Simulation summary

With hybrid DFT (HSE06), we obtain for beta-SiB3 a theoretical direct gap Eg^dir of 2.18 eV, a volumetric mass density of 2.48 g/cc and an energy above the lowest-energy combination of other phases of -38 meV per atom. Experimentally, it has a band gap of 2.0 eV (diffuse reflectance) and a density of 2.52 g/cm³ (orthorhombic).
With hybrid DFT (HSE06), we obtain for Rb2VBr6 (rubidium vanadium bromide) (Immm, #71) a theoretical direct gap Eg^dir of 1.51 eV.
With hybrid DFT (HSE06), we obtain for TlCdBr2Cl (P4/mmm, #123) a theoretical direct gap Eg^dir of 3.21 eV, a theoretical SOC-corrected band gap of 2.32 eV and a theoretical direct gap Eg,dir with spin-orbit coupling included of 3.04 eV.